{"compound": "SiCl3", "space_group": "R-3, #148", "system": "(0001) in-plane biaxial strain of -2.4%", "method": "r2SCAN+rVV10", "orientationally averaged effective hole mass (harmonic average) [mₑ]": 2.705}
{"compound": "CdAs2", "space_group": "I4122, #98", "system": "(110) surface plane, terminated by a half-occupied layer of Cd over 2 As, from the bulk band edges", "method": "r2SCAN+rVV10", "surface EA [eV]": 3.80}
{"compound": "Ag3ZrF7", "space_group": "Cm, #8", "method": "r²SCAN", "remark": "signs depend on the cell's orientation", "d33 (SHG) [pm/V]": -2.46, "d13 (SHG) [pm/V]": 1.06, "d11 (SHG) [pm/V]": 0.58, "d32 (SHG) [pm/V]": -0.54, "d31 (SHG) [pm/V]": 0.03, "d12 (SHG) [pm/V]": -0.01}
{"compound": "Ag5GaAl2", "space_group": "Immm, #71", "method": "r²SCAN", "main component Vzz of the EFG tensor at Ga [×10²¹ V/m²]": -4.52, "asymmetry parameter η of the Ga EFG tensor": 0.73, "magnitude of e²qQ/h at the Ga site [MHz]": 18.7, "highest nuclear quadrupole resonance frequency of gallium [MHz]": 10.1, "main component Vzz of the EFG tensor at Al [×10²¹ V/m²]": -1.13, "asymmetry parameter η of the Al EFG tensor": 0.80}
{"compound": "ZnCd4S2Se3", "space_group": "Imm2, #44", "method": "TASK", "orientationally averaged effective hole mass (harmonic average) [mₑ]": 0.397}
{"compound": "Pt2CuAl3", "space_group": "P-3m1", "method": "PBEsol", "ΔHf [eV per atom]": -0.77}
{"compound": "Y2Ag2TeSe3", "space_group": "Cm", "system": "holes", "method": "HSE06 with spin–orbit coupling", "maximum S²σ/τ at room temperature for abs(S) ≥ 100 μV/K [×10¹⁰ W/(m K² s)]": 2.5, "maximum S²σ/τ at 600 K for abs(S) ≥ 100 μV/K [×10¹⁰ W/(m K² s)]": 7.1}
{"compound": "wurtzite GaN", "space_group": "P63mc", "system": "S on N's site next to S on N's site", "method": "r²SCAN", "lowest total energy found for defects 4.5 Å apart minus that of the nearest pair in the +2 charge state [eV]": -0.20}
{"compound": "Ce2HfZrN4", "space_group": "P2/m", "method": "r²SCAN", "mean atomic volume [Å3/atom]": 13.7}
{"compound": "V2In2N", "space_group": "R-3m", "method": "PBEsol", "min. optical phonon freq. at Γ (imag. as negative) [cm-1]": 54.25}
{"compound": "SrCa3Al8", "space_group": "R3m, #160", "method": "r²SCAN", "shear modulus of elasticity [GPa]": 44.6, "Young's modulus [GPa]": 107, "transverse contraction ratio": 0.19, "D_calc [g/cm^3]": 2.69, "bulk modulus (K) [GPa]": 58.1, "universal anisotropy factor AU": 0.00}
{"compound": "RbAgPbCl6", "space_group": "P312, #149", "method": "r2SCAN+rVV10", "energy above hull (E_hull) [meV atom⁻¹]": 95, "cohesive energy Ec [eV per atom]": 2.84, "D_calc [g/cm^3]": 3.58, "ΔEf with SOC [eV per atom]": -1.149}
{"compound": "KSnI2Br", "space_group": "P21/m, #11", "method": "r2SCAN+rVV10", "energy above hull (E_hull) [meV atom⁻¹]": 44, "cohesive energy Ec [eV per atom]": 2.82, "D_calc [g/cm^3]": 3.97, "ΔEf with SOC [eV per atom]": -1.048}
{"compound": "zinc-blende CdSe", "space_group": "F-43m", "system": "(100) surface, ending in half a plane of Cd over Se, from the bulk band edges", "method": "HSE06", "surface EA [eV]": 4.41, "lab value": "CdSe (wurtzite, P63mc): surface electron affinity = 4.95 eV (300 K)"}
{"compound": "MgSO4", "space_group": "Pnma, #62", "method": "r²SCAN", "compression modulus [GPa]": 77, "lab value": "MgSO4 (Cmcm): bulk modulus = 64.11 GPa (neutron powder diffraction to 6.4 GPa at room temperature)"}
{"compound": "trigonal Zr5Te6(11-20) on a rhombohedral Sb2TeSe2(0001) substrate", "method": "r2SCAN+rVV10 with HSE06 band edges", "remark": "this method failed a lab check: a barrier's change between two metals on one substrate", "p-type Schottky barrier [eV]": 0.749}
{"compound": "Ni8Si2Sb", "space_group": "C2/m, #12", "method": "r²SCAN", "ρλ along the worst axis [×10⁻¹⁶ Ω m²]": 19.1}
{"compound": "chalcopyrite ZnSiN2", "system": "(110) in-plane biaxial strain of -2%", "method": "HSE06", "min. optical phonon freq. at Γ (imag. as negative) [cm-1]": 188.3}
{"compound": "Ba2BiSbS5", "space_group": "Cmc21, #36", "method": "HSE06 with spin–orbit coupling", "intrinsic a-axis conductivity normalised by the relaxation time τ at room temperature [×10¹⁸ per Ω m s]": 0.032, "intrinsic a-axis conductivity normalised by the relaxation time τ at 600 K [×10¹⁸ per Ω m s]": 0.62, "intrinsic a-axis conductivity normalised by the relaxation time τ at 900 K [×10¹⁸ per Ω m s]": 2.1, "intrinsic electrical conductivity in the b direction divided by the relaxation time at room temperature [×10¹⁸ per Ω m s]": 0.024, "intrinsic electrical conductivity in the b direction divided by the relaxation time at 600 K [×10¹⁸ per Ω m s]": 0.42, "intrinsic electrical conductivity in the b direction divided by the relaxation time at 900 K [×10¹⁸ per Ω m s]": 1.2}
{"compound": "BaMgAsBr", "space_group": "P4/nmm, #129", "system": "(110) in-plane biaxial strain of +2%", "method": "vdW-DF3-opt1", "min. optical phonon freq. at Γ (imag. as negative) [cm-1]": 40.25}
{"compound": "Y8Ir13Cu3", "space_group": "R-3m, #166", "system": "gap: HSE06, wavelength: 193, period: 100, width: 30, height: 150", "method": "Meep, on r2SCAN", "extinction ratio of the wire-grid polariser at a wavelength of 193 nm [dB]": 20.6, "wire-grid polarizer transmittance at 193 nm [%]": 29}
{"compound": "BaIrCuZn", "space_group": "R3m", "method": "r²SCAN", "mean Ba Bader volume [Å³]": 29.3, "mean Ir Bader volume [Å³]": 27.2, "mean Cu Bader volume [Å³]": 17.2, "mean Zn Bader volume [Å³]": 17.1}
{"compound": "Nb2S9", "space_group": "P-1, #2", "method": "r2SCAN+rVV10", "single-crystal elastic constant C45 [GPa]": 5.1, "single-crystal elastic constant C46 [GPa]": 4.2, "single-crystal elastic constant C56 [GPa]": 8.2}
{"compound": "Dy2Mg2NiCuBi4", "space_group": "Pmm2, #25", "system": "(001) surface plane", "method": "RPBE", "remark": "relaxed again to a volume 13% larger than its try's", "ΔE_H (RPBE) [eV]": 0.59}